| Element | First ionisation energy (eV) |
|---|---|
| Ta | 7.55 |
| W | 7.86 |
| Re | 7.83 |
| Os | 8.44 |
| Ir | 8.97 |
| Pt | 8.96 |